- Mg2CdZnTe4 (space group I-42m), -2% equibiaxial strain in (001): DFT-HSE06 calculated minimum direct band gap 2.423 eV, strain energy 4.148 meV/atom, average in-plane stress (tensile positive) -0.955 GPa
- Ba2Au2Bi3 (space group C2/m): r²SCAN+rVV10 Au–Bi nearest-neighbor distance 2.98 angstrom, Ba–Au nearest-neighbor distance 3.44 angstrom
- Cu2AgAu8 (space group Cmmm): DFT-r2SCAN zz component of the Cu electric-field-gradient tensor in its principal axis system -0.87 ×10²¹ V/m², EFG asymmetry parameter η at the Cu site 0.36, magnitude of C_Q(Cu) 4.65 MHz, highest nuclear quadrupole resonance frequency of copper 2.38 MHz
- Cd2SnSiP4 (space group I-4), vacancy on the silicon sublattice (VSi), Δμ at the growth limit of lowest defect ΔH_f: r²SCAN with HSE06 band edges defect formation energy at the valence band maximum (q = +4) 1.44 eV, defect formation energy at the valence band maximum (q = +3) 1.41 eV, defect formation energy at the valence band maximum (q = +2) 0.90 eV, defect formation energy at the valence band maximum (q = +1) 1.06 eV, defect formation energy at the valence band maximum (q = 0) 1.53 eV, defect formation energy at the valence band maximum (q = -1) 3.25 eV
- chalcostibite CuSbS2 (space group Pnma): optB86b-vdW mean atomic volume 20.7 Å^3/atom [experiment: volume = 20.70 Å³/atom (diffraction)]
- La8Ge5Se (space group I-4): DFT-r2SCAN shear modulus G 27.0 GPa, Young's modulus of elasticity 69.4 GPa, negative ratio of transverse to axial strain 0.29, theoretical density 6.31 g/cm³, inverse volume compressibility 53.9 GPa, universal anisotropy 0.11
- Ca3WO6 (space group Pc), temperature: 300: Boltzmann equation in r²SCAN+U average lattice thermal conductivity at 300 K (r2SCAN+U) 2.28 W/m-K, minimum over directions of the lattice thermal conductivity κ_l at 300 K from Boltzmann transport using r2SCAN with a Hubbard U correction 2.07 W/m-K, ratio of maximum to minimum directional lattice thermal conductivity at 300 K from the Boltzmann transport equation with r2SCAN+U 1.26, average frequency-normalised phonon broadening at 300 K at the r2SCAN+U level 3.7 %, relative contribution of phonon coherences to the lattice thermal conductivity at 300 K (BTE, r2SCAN+U) 31.03 %
- C4H12Ag2N4O8Pt (space group P21/c), at 0.5 GPa: r²SCAN+D3(BJ) electron band mass 2.00 m0
- ZrSn7O16 (space group P2/m), temperature: 300: Boltzmann equation in PET-MAD, on a structure that the potential relaxed and DFT didn't average lattice thermal conductivity at 300 K from the Boltzmann transport equation with a machine-learned potential 29.60 W/m-K, maximum directional lattice thermal conductivity κ_lat at T = 300 K (BTE with MLIP force constants) 41.48 W/m-K, MLIP-BTE phonon thermal conductivity at 300 K, minimised over all directions 22.91 W/m-K, ratio of κ_L along the most conductive direction to that along the least conductive at 300 K (Boltzmann transport, ML interatomic potential) 1.81, κ_L,avg (300 K, isotopically pure, BTE, MLIP) 31.02 W/m-K, average fractional linewidth Γ/ω at T = 300 K from the phonon BTE with an ML potential 0.82 %
- C4HN5 (space group P21/c), +2.4% biaxial strain in the (010) plane: r²SCAN+rVV10 calculated minimum direct band gap 4.295 eV
- Mn2Ga5 (space group P4/mbm), (100) surface, 4.3 Å film: DFT-PBEsol workfunction 4.35 eV
- B2 ZrZn: DFT-r2SCAN shear modulus G 53.1 GPa, Young's modulus of elasticity 138 GPa, negative ratio of transverse to axial strain 0.30, theoretical density 7.09 g/cm³, inverse volume compressibility 115 GPa, universal anisotropy 1.2
- chalcopyrite CuAlTe2: DFT-r2SCAN r2SCAN full-QHA average linear CTE at 300 K 9.8 ppm/°C, percentage of the positive CTE contribution offset by negative-Grüneisen modes at 300 K (r2SCAN) 8 % [experiment: linear thermal expansion coefficient = 9.13 10⁻⁶/K (chalcopyrite, powder, 298 K, average over directions, (2a+c)/3, X-ray diffraction)]
- BaMg4Ag2 (space group P4_2/mnm): DFT-r2SCAN density of states at the Fermi level 0.51 per eV per atom
- CaZnCN (space group P4/nmm): MACE-MPA-0 (machine-learned potential) mean atomic volume 12.5 Å^3/atom
- Ti3Pd4Zn2 (space group C2/m): DFT-r2SCAN CIELAB lightness 77, redness (a*) 1, CIE 1976 b* coordinate 3, C* 3
- trirutile-type Al2TeO6, electrons in the conduction band: HSE06+SOC peak relaxation-time-normalized power factor at 300 K 2.7 ×10¹⁰ W/(m K² s), peak relaxation-time-normalized power factor at 600 K 7.2 ×10¹⁰ W/(m K² s), peak relaxation-time-normalized power factor at 900 K 12 ×10¹⁰ W/(m K² s)
- AgMgCr4Se8 (space group F-43m): DFT-r2SCAN avg. on-site spring constant k of Ag 74 N/m, avg. on-site spring constant k of Mg 93 N/m, avg. on-site spring constant k of Cr 142 N/m, avg. on-site spring constant k of Se 122 N/m
- γ-CsPbI3 (space group Pnma): r²SCAN+D4 lattice constant a 9.047 angstrom, length of lattice vector b 12.504 angstrom, c-axis lattice parameter 8.456 angstrom [experiment: a = 8.864, b = 12.484, c = 8.578 Å (295 K, diffraction, on the paper's own axes)]
- AcLaTl2Te3Se (space group C2/m), Cm-type order, 42% pairs of dissimilar atoms: PET-OMat-S (machine-learned potential) isotropic aggregate V_S 1.481 km/s, Θ_D (elastic) 144.9 K
- Co2Ti3Nb(PO4)6 (space group R3): r²SCAN+U shifted to the HSE06 gap ordinary refractive index at 589 nm 1.84, c-axis refractive index at 589 nm 1.15
- NiIn2GeO6 (space group R3): r²SCAN+U elastic stiffness constant C11 335 GPa, elastic stiffness constant C12 160 GPa, elastic stiffness constant C13 107 GPa, elastic stiffness constant C33 234 GPa, elastic stiffness constant C44 77.3 GPa, elastic stiffness constant C14 9.5 GPa
- FeCo6Pt7 (space group C2/m): EAM (force field) mean atomic volume 12.9 Å^3/atom
- KSrScBr6 (space group P-31c): r²SCAN+rVV10 magnitude of C_Q(Sr) 17.8 MHz, highest nuclear quadrupole resonance frequency of strontium 2.97 MHz, zz component of the Sc electric-field-gradient tensor in its principal axis system -0.22 ×10²¹ V/m², EFG asymmetry parameter η at the Sc site 0.00, magnitude of C_Q(Sc) 1.18 MHz, highest nuclear quadrupole resonance frequency of scandium 0.253 MHz
- GdBiTe3 (space group R3m): DFT-r2SCAN formation energy -0.94 eV/atom
- Mg2GaPN4 (space group Pmn2_1), nitrogen self-interstitial (N_i): r²SCAN with HSE06 band edges (0/-) level relative to the valence band maximum 2.16 eV, (0/-) level's depth below the conduction band minimum 1.89 eV
- HfMn2Ge2 (space group I4/mmm): DFT-r2SCAN shear modulus G 69.0 GPa, Young's modulus of elasticity 175 GPa, negative ratio of transverse to axial strain 0.27, theoretical density 9.34 g/cm³, inverse volume compressibility 127 GPa, universal anisotropy 0.84
- MgNiRh2C (space group P4/mmm): DFT-r2SCAN CIELAB lightness 81, redness (a*) 1, CIE 1976 b* coordinate 8, C* 9
- TiV2Mn3 (space group P4/mmm): DFT-r2SCAN elastic stiffness constant C11 208 GPa, elastic stiffness constant C12 9.1 GPa, elastic stiffness constant C13 -0.6 GPa, elastic stiffness constant C33 114 GPa, elastic stiffness constant C44 76.8 GPa, elastic stiffness constant C66 70.8 GPa
- a-As30Te31Se39: r²SCAN with HSE06's shift (remark: a learned potential made the glass) refractive index at 1550 nm 3.544
- TlSnVBr6 (space group P312): r²SCAN+U+rVV10 number of electrons in occupied 3d states per V atom 3.6, centroid of the occupied V 3d PDOS (E_VBM = 0) -1.16 eV, number of electrons in occupied 4p states per Br atom 5.4, centroid of the occupied Br 4p PDOS (E_VBM = 0) -2.77 eV
- HfWO4 (space group Cmmm): DFT-r2SCAN density of states N(E) averaged over approximately E_F ± 0.2 eV 0.737 states/eV per atom